orthorhombic Lu3TaO7 [C222_1]; r2SCAN; electronic permittivity by r2SCAN 4.28
C4P2F12 [P21/c]; r2SCAN; electronic permittivity by r2SCAN 2.25
rhombohedral In6WO12 [R-3]; r2SCAN; electronic permittivity by r2SCAN 4.82
1T'''-MoS2 [P31m]; r2SCAN; electronic permittivity by r2SCAN 18.60 [experiment: MoS2 (P63/mmc): electronic permittivity = 6.2 (single crystal, along c, oscillator fit to polarized infrared reflectance)]
C3H4O2N2 [C2/c]; r2SCAN; electronic permittivity by r2SCAN 2.65
tetragonal CaBeO2 [I-42d]; r2SCAN; electronic permittivity by r2SCAN 3.41
monoclinic W3TeS5 [Cm]; r2SCAN; electronic permittivity by r2SCAN 11.26
orthorhombic Mg2ZnSeS2 [Cmc2_1]; r2SCAN; electronic permittivity by r2SCAN 4.45
Lu2O3 [Ia-3]; r2SCAN; electronic permittivity by r2SCAN 3.87 [experiment: electronic permittivity = 4]